Simulation summary

With PBEsol, we obtain for NaBaTiBiO6 [F-43m] a ΔEf of -2.17 eV per atom. With r2SCAN+U, we obtain for PuZn3Cs2F12 [C2/m] a ΔEf of -3.05 eV per atom. With PBEsol, we obtain for foordite (Nb2SnO6) a ΔEf of -2.44 eV per atom. With r2SCAN, we obtain for CoSrGe2 [Cmcm] a ΔEf of -0.38 eV per atom. Calculations on MgSc2CSn [P4/mmm] with optB86b-vdW yield a ΔEf of -0.65 eV per atom. With r2SCAN, we obtain for PdCa2BaO5 [Immm] a ΔEf of -2.32 eV per atom. Experimentally, La2O3 (P-3m1) has a formation enthalpy of -1793 kJ/mol, or -3.717 eV/atom (298 K, combustion calorimetry). With HSE06, we obtain for La2O3 [R-3c] (remark: doubtful: it includes the strain energy of another functional's geometry) a ΔEf of -3.55 eV per atom. In experiments on Co3As2O8 (phase not stated), the formation enthalpy is -1864.3 kJ/mol (298.15 K). Calculations on Co3As2O8 [P2_1/c] with r2SCAN+U yield a ΔEf of -1.43 eV per atom. Calculations on BiEuRa2O6 [C2/m] with r2SCAN yield a ΔEf of -2.42 eV per atom. With r2SCAN+rVV10, we obtain for Sn2PuSb [P4/mmm] a ΔEf of -0.49 eV per atom. With PET-OMat-S (machine-learned potential), we obtain for Sr2ZnGe3 [Cm] a ΔEf of -0.43 eV per atom. Calculations on CuPN2 [I-4m2] with r2SCAN yield a ΔEf of -0.15 eV per atom. Calculations on MoPd12Sn3 [P4/mmm] with r2SCAN yield a ΔEf of -0.37 eV per atom. Calculations on GeSbTe3 [R-3] with r2SCAN+rVV10 yield a ΔEf of -0.11 eV per atom. Calculations on Cr5O8 [C2/m] with r2SCAN+U yield a ΔEf of -2.23 eV per atom. Calculations on Zn2Ag4Si2Se3S5 [P1] with PBEsol yield a ΔEf of -0.44 eV per atom.